{"compound": "BaCaHgP₂", "space_group": "P1, triclinic", "system": "P1-ordered, unlike-pair fraction 64%", "method": "EV93", "effective mass of electrons [mₑ]": 0.25}
{"compound": "CsPuCl₅", "space_group": "C2/c, monoclinic", "method": "r2SCAN+rVV10", "effective mass of electrons [mₑ]": 24.00}
{"compound": "MgCo₂O₄", "space_group": "Fd3̄m, cubic", "method": "r2SCAN+U", "effective mass of electrons [mₑ]": 1.00}
{"compound": "monoclinic NbO(PO4)", "space_group": "P21/c", "method": "DFT (r2SCAN)", "effective mass of electrons [mₑ]": 1.20}
{"compound": "KCaYBr₆", "space_group": "P3̄1c, trigonal", "method": "r2SCAN+rVV10", "effective mass of electrons [mₑ]": 5.00}
{"compound": "NaLiTiS₃", "space_group": "P2₁/m, monoclinic", "method": "DFT (r2SCAN)", "effective mass of electrons [mₑ]": 1.80}
{"compound": "Al₃Se₂S", "space_group": "P3m1, trigonal", "method": "DFT (LDA)", "effective mass of electrons [mₑ]": 0.47}
{"compound": "KLi6AsO6", "space_group": "R-3m", "method": "AM05", "effective mass of electrons [mₑ]": 0.50}
{"compound": "Tl3BS4", "space_group": "C2", "method": "r2SCAN+rVV10", "effective mass of electrons [mₑ]": 0.47}
{"compound": "BaMgF₆", "space_group": "C2/m, monoclinic", "method": "DFT (r2SCAN)", "effective mass of electrons [mₑ]": 6.10}
{"compound": "corundum-type Ga₂O₃", "experiment": "Ga2O3 (alpha (corundum, rhombohedral), R-3c): electron mass 0.297 m_e (film, in the basal plane, infrared ellipsometry)", "method": "DFT (r2SCAN)", "effective mass of electrons [mₑ]": 0.26}
{"compound": "half-Heusler ZrPtPb", "method": "MS1", "effective mass of electrons [mₑ]": 0.84}
{"compound": "Pr₄N₂Se₃", "space_group": "C2/c, monoclinic", "method": "DFT (r2SCAN)", "effective mass of electrons [mₑ]": 0.86}
{"compound": "BeHg₂Zn₂S₅", "space_group": "R3m, rhombohedral", "method": "DFT (r2SCAN)", "effective mass of electrons [mₑ]": 0.16}
{"compound": "O", "space_group": "C2/m, monoclinic", "system": "under 6 GPa pressure", "method": "PBEsol+D3(BJ)", "effective mass of electrons [mₑ]": 1.16}
{"compound": "BiAgSeTe", "space_group": "R3̄m, rhombohedral", "method": "GAM", "effective mass of electrons [mₑ]": 0.14}
{"compound": "Cs₃LaBi₂Se₆", "space_group": "C2/m, monoclinic", "method": "r2SCAN+rVV10", "effective mass of electrons [mₑ]": 0.68}
{"compound": "LuSb₂O₄Cl", "space_group": "P4/mmm, tetragonal", "method": "DFT (r2SCAN)", "effective mass of electrons [mₑ]": 0.29}
{"compound": "C₁₄H₁₃N₃O₈", "space_group": "P1̄, triclinic", "method": "r2SCAN+rVV10", "effective mass of electrons [mₑ]": 5.80}
{"compound": "Na₂PbZnF₈", "space_group": "Cmmm, orthorhombic", "method": "DFT (r2SCAN)", "effective mass of electrons [mₑ]": 1.10}
{"compound": "Rb₂In₂SnO₆", "space_group": "C2/m, monoclinic", "method": "DFT (r2SCAN)", "effective mass of electrons [mₑ]": 0.34}
{"compound": "RbAlSbH", "space_group": "P6₃mc, hexagonal", "method": "HSEsol", "effective mass of electrons [mₑ]": 0.36}
{"compound": "Sn4CdSe2Te3", "space_group": "R3m", "method": "GAM", "remark": "doubtful: it relaxed to a cell whose proportions differ from the given one's by over 8%", "effective mass of electrons [mₑ]": 0.28}
{"compound": "CuBSeS", "space_group": "I2₁2₁2₁, orthorhombic", "method": "DFT (r2SCAN)", "effective mass of electrons [mₑ]": 0.44}